First-principles data

PBEsol gives zinc blende aluminum phosphide an effective mass of electrons of 0.32 m0.
r²SCAN with independent particles and HSE06's gap predicts that zirconium titanate (I41/amd) has an Abbe value of 33.5.
r2SCAN gives Fe2Ni3Be (P4/mmm) a formation enthalpy of -0.21 eV atom⁻¹.
r²SCAN+rVV10 predicts that cesium tetrathiotungstate (Pmn21) has a cell volume per atom of 33.8 A^3/atom. When Cs2WS4 (Pnma) is measured, the volume is 33.20 Å³/atom (170 K, diffraction).